formula & space group & case & functional & result & expt. \\
\hline
rock-salt BaSe & Fm-3m & -1% uniaxial strain along [110] & PBEsol & lowest optical phonon frequency at Γ (imaginary shown as negative) 106.5 cm^-1; lattice thermal conductivity at room temperature, averaged over x, y and z 8.412 W m⁻¹ K⁻¹; average lattice thermal conductivity of the isotopically pure crystal at room temperature 8.637 W m⁻¹ K⁻¹ & - \\
CoNi$_3$Si$_4$ & R3, no. 146 & substitutional Ge on the Si site (next to 1 Co, 6 Ni and 6 Si), sublattice concentration 1/16 & PBE & ΔE$_{sub}$ 0.76 eV & - \\
La$_2$GaSiH$_3$ & Amm2, no. 38 & - & r2SCAN & density ρ 5.62 g/cc; cohesive energy E$_c$ 3.93 eV/atom; density of states at the Fermi energy 0.096 per eV per atom & - \\
ordered Sn$_{0.125}$Si$_{0.875}$ & P$\bar{4}$3m, no. 215 & - & PET-OMAD-S (machine-learned potential) & V/N 21.6 Å³/atom & - \\
GdZn2 & Imma & - & PBE & density ρ 7.73 g/cc; cohesive energy E$_c$ 2.36 eV/atom; density of states at the Fermi energy 0.91 per eV per atom & - \\
RbSi2As2 & C2/m & - & r2SCAN & compression modulus 41 GPa & - \\
CoAlO$_3$ & R3c, no. 161 & - & r²SCAN, of the electrons alone, at long wavelengths & optical index n 2.591; Δn 0.094 & - \\
AgCu$_2$Ge & Fm$\bar{3}$m, no. 225 & - & r2SCAN & formation energy 0.15 eV/atom & - \\
BaAg$_2$S$_2$ & P$\bar{3}$m1, no. 164 & - & vdW-DF-C09 & V/N 23.0 Å³/atom & volume = 23.97 Å³/atom (diffraction) \\
CaSeO$_4$ & Cmcm, no. 63 & - & HSE06@PBE & theoretical energy gap 5.95 eV & - \\
WP$_2$H & R$\bar{3}$m, no. 166 & - & r²SCAN+rVV10 & ε(0) 17.9 & - \\
SrPtZn & Pnma & - & r²SCAN+rVV10 & formation energy -0.75 eV/atom & - \\
Ba$_4$Ti$_3$O$_{10}$ & Fmm2, no. 42 & - & r2SCAN & directionally averaged lattice thermal conductivity κ$_l$ at room temperature for a monoisotopic composition (Peierls–Boltzmann equation, r2SCAN) 3.48 W m⁻¹ K⁻¹; proportion of heat-carrying phonon scattering due to four-phonon interactions in an r2SCAN BTE calculation at room temperature 7 % & - \\
PdAuTe$_2$ & P4/mmm, no. 123 & face: (0 0 1) & r²SCAN+rVV10, with faces that a learned potential relaxed and DFT didn't & energy of formation of a 5 nm nanocrystal based on surface slabs optimised with an ML potential instead of DFT 0.021 eV/atom & - \\
BaHfSeS$_2$ & Pnma, no. 62 & - & r2SCAN & smallest principal value of the conduction-band effective mass tensor 0.23 m_e; m*$_e$ along the heaviest axis 0.51 m_e; electron DOS mass 0.40 m_e; energy separation to the next conduction band at the CBM 0.12 eV; minimum CB to CB+1 separation ΔE$_{min}$ around the CBM 0.09 eV; energy of the lowest opposite-spin conduction state above the conduction band minimum 0.00 eV & - \\
Ta$_2$Mo$_2$CN & I$\bar{4}$m2, no. 119 & - & r2SCAN & compression modulus 284 GPa & - \\
zircon-type BiVO$_4$ & - & - & the Bethe-Salpeter equation (on r²SCAN's bands) & lowest singlet exciton binding energy from the Bethe–Salpeter equation 0.432 eV; energy offset ΔE of the lowest optically bright exciton from the lowest singlet state 0.000 meV; total oscillator strength of the lowest bright exciton 2.35 per nm³; oscillator strength f of the lowest-energy bright exciton, maximized over light polarization 7.1 per nm³; exciton singlet–triplet splitting 95.3 meV & - \\
white tin (Sn) & - & (001) in-plane biaxial strain of -2.4%, no out-of-plane cell relaxation & GFN1-xTB (tight binding) & lowest optical phonon frequency at Γ (imaginary shown as negative) -49.84 cm^-1 & - \\
Mg$_2$NBr & Pmc2$_1$, no. 26 & nonmagnetic calculation & r2SCAN & density ρ 3.08 g/cc; cohesive energy E$_c$ 3.47 eV/atom & - \\
ordered W$_{0.5}$Mo$_{0.5}$C & P$\bar{6}$m2, no. 187 & - & r2SCAN & intrinsic resistivity at 300 K 10.2 micro-ohm cm & - \\
BiSbTe$_3$ & C2/m, no. 12 & 2D sheet, N = 2 layers & PBE+D3 & energy of cleavage 0.40 J/m² & - \\
Mo$_3$O$_5$F & Pmn2$_1$, no. 31 & - & PBE & compression modulus 229 GPa & - \\
Mo$_4$PtB$_4$ & P222$_1$, no. 17 & - & PBE & density ρ 10.40 g/cc; cohesive energy E$_c$ 6.64 eV/atom; density of states at the Fermi energy 0.39 per eV per atom & - \\
NiMo & P4/mmm & - & PBE & V/N 13.2 Å³/atom & - \\